First-principles data

## titanite-type CaSi2O5 in C2/c, monoclinic
rev-vdW-DF2 results
formation energy: -3.0 eV/atom
measured: CaSi2O5 (P-1): formation enthalpy -2483 kJ/mol (by high-temperature oxide melt calorimetry)